Calculated properties

We ran HSE06 on Al2SiSe (R32, No. 155) and found that its E_f is -0.2 eV atom⁻¹.

We ran r2SCAN+rVV10 on barium palladium phosphide (Ba8Pd3P) (R-3m, No. 166) and found that its mean Bader effective charge QB of Ba is 0.84 e, its mean Bader effective charge QB of Pd is -1.62 e and its mean Bader effective charge QB of P is -1.89 e.

We ran PBEsol on Sr5InGa5 intermetallic (P-6m2, No. 187) and found that its density of states within about 0.4 eV of the Fermi energy is 0.557 states/eV per atom.

We ran r²SCAN on Al4Se3STe2 (Cm, No. 8) and found that its transverse wave speed cT in a polycrystalline solid is 2.326 km s⁻¹ and its Debye temperature (elastic) is 251.8 K.

We ran r²SCAN on AlTa3(PO4)6 (R3) (at 300 K) and found that its third-order anharmonic force in classically sampled thermal configurations as a percent of the harmonic force is 13.

We ran HSE06+SOC on electrons in Cu2CdSnTeSe3 (Cm) and found that its thermoelectric power (TEP) at 900 K with doping of 1e+18 per cubic centimetre is -289 uV/K, its thermoelectric power (TEP) at 900 K with doping of 1e+19 per cubic centimetre is -202 uV/K and its thermoelectric power (TEP) at 900 K with doping of 1e+20 per cubic centimetre is -113 uV/K.

We ran HSE06 on potassium calcium erbium chloride (KCaErCl6) (P-31c, No. 163) (remark: 4f levels left out) and found that its calculated E_gap is 6.9 eV.

We ran M05 on Se_O (3-fold site) in strontium indium tantalum oxide (Sr2InTaO6) (C2/m, No. 12) (1 out of 24) and found that its calculated maximum gap around the Fermi energy is 5.404 eV and its calculated E_gap (HOMO-LUMO) is 5.404 eV. Measurements on undoped Sr2InTaO6 (P21/c) find a band gap of 3.84 eV (powder, diffuse reflectance).

We ran HSE06 on the Be_Ga–In_Ga center in gallium arsenide (GaAs) (remark: shallow levels aren't counted) and found that its stable charge state for all Fermi levels in the gap is -1 e.

When copper germanide (Cu2Ge3) (P6_3/mmc, No. 194) is calculated with r²SCAN, the lowest ω_opt(Γ) (< 0 if imaginary) is 47.73 cm⁻¹.

When Sm2Co(SO4)2(TeO3)2 (P-1, No. 2) is calculated with r2SCAN+U shifted to the HSE06 gap, the n at 589 nm along the indicatrix axis 31° from the crystallographic c axis is 1.78, the principal refractive index at 589 nm (57° from b) is 1.86 and the refractive index at 589 nm in a direction 25° from the a axis is 1.88.

We ran r2SCAN+rVV10 with HSE06 band edges on P-3m1 praseodymium(III) oxide (01-11) grown on P3_221 silica (10-10) (remark: 4f levels left out) and found that its ΔEv (Pr2O3 relative to SiO2) is 1.44 eV and its ΔEc (Pr2O3 relative to SiO2) is -1.23 eV.

When La2CoMnO6 (P21/c) is calculated with r2SCAN+U (remark: without LO-TO splitting), the maximum zone-center phonon frequency (no LO-TO splitting) is 629 cm⁻¹. Experimentally, La2CoMnO6 (P21/c) has a highest zone-centre phonon of 642 cm⁻¹ (polycrystal, 295 K, Raman).

We ran HSE06+D3 on γ-In2Se3 (P6_1, No. 169) and found that its average volume per atom is 28 Å^3/atom. In the lab, it shows a volume of 28.22 Å³/atom (diffraction).

We ran PBEsol on calcium cadmium arsenide (Ca3Cd2As4) (C2/m, No. 12) and found that its B0 is 50 GPa.

We ran r²SCAN on scandium titanium silicide (Sc2Ti3Si4) (P2_1/c, No. 14) and found that its real dielectric function ε1(633 nm) is 3.8 and its Im(ε) at 633 nm is 17.